Simulation summary

| Formula | Space group | Functional | Atomic volume [Å3/atom] | experiment |
|---|---|---|---|---|
| BaPdSb<sub>2</sub> | Cmcm, orthorhombic | r2SCAN+rVV10 | 28.0 | - |
| Tl<sub>3</sub>LaSb<sub>2</sub>Se<sub>6</sub> | C2/m, monoclinic | r2SCAN+rVV10 | 29.4 | - |
| BaPd<sub>2</sub>Sb<sub>2</sub> | P4/nmm, tetragonal | r2SCAN | 24.6 | - |
| ZrCrP | Pnma, orthorhombic | r2SCAN | 15.4 | - |
| Rb<sub>3</sub>InBr<sub>4</sub> | I4/mmm, tetragonal | r2SCAN+rVV10 | 38.8 | - |
| TaCo4Ge5 | P4/mmm | HISS | 12.9 | - |
| SrCrO<sub>4</sub> | Pnma, orthorhombic | r2SCAN | 14.1 | SrCrO4 (P21/c): volume = 14.26 Å³/atom (diffraction) |
| K<sub>2</sub>Co<sub>3</sub>V<sub>2</sub>O<sub>8</sub>(OH)<sub>2</sub> | C2/m, monoclinic | r2SCAN+U | 12.1 | - |